| Formula | Space group | Case | Functional | Remark | Result | lab value |
|---|---|---|---|---|---|---|
| SnTe | P63/mmc | - | HSE06 | - | theoretical lowest direct bandgap 0.669 eV | SnTe (Fm-3m): band gap 0.2 eV |
| Na4BaHg3F12 | No. 204 | - | r2SCAN | - | E_hull 19 meV atom⁻¹; cohesive energy 3.43 eV atom⁻¹; mass density 6.06 g/cm^3; formation enthalpy with spin-orbit coupling -2.510 eV atom⁻¹ | - |
| LuCr2Ga4(321) slab | No. 139 | - | r2SCAN | - | vacuum work function 4.03 eV | - |
| M'-type ytterbium orthotantalate | - | T/K = 300 | r2SCAN | - | frequency at 50% cumulative lattice thermal conductivity for 100 nm grains 84 cm⁻¹; frequency at 90% cumulative lattice thermal conductivity for 100 nm grains 377 cm⁻¹ | - |
| olivine-type lithium nickel phosphate | - | - | PBE0 | - | heat of formation -2.23 eV atom⁻¹ | - |
| 2H-germanium | - | biaxially strained by +3% in the (11-20) plane | Tersoff (force field) | - | E_strain 20.82 meV atom⁻¹; avg. in-plane stress (+ = tension) 4.651 GPa | - |
| Co3Si(001) slab | No. 63 | d_slab = 3.6 Å | PBEsol | - | vacuum work function 4.94 eV | - |
| half-Heusler ZrNiGe | No. 216 | biaxially strained by +1.5% in the (001) plane | r2SCAN | without LO-TO splitting | highest-frequency Γ mode without LO–TO splitting 245 cm⁻¹ | - |
| MgFeTiO4 | No. 91 | - | r²SCAN+U | - | electron effective mass mn* (density of states) 8.8 m_e; effective density of states at the conduction band edge at 300 K 6.5e+20 cm⁻³; energy distance to the next-lowest conduction band with the same spin orientation 0.00 eV; hole effective mass mp* 23 m_e; m*_DOS,h 17 m_e; effective DOS Nv (T = 300 K) 1.8e+21 cm⁻³ | - |
| AuAgIn2O4 | No. 187 | external pressure of 4 GPa | PBEsol | - | average volume per atom 14.2 Å³/atom | - |
| Y2Cu4Ga3Sn | P-4m2 | - | r2SCAN | - | reflectance dip wavelength 400 nm; reflectance at the dip 44 % | - |
| Cs2RbAgCl4 | No. 63 | - | r²SCAN+rVV10 | - | E(VB) − E(VB−1) 0.00 eV | - |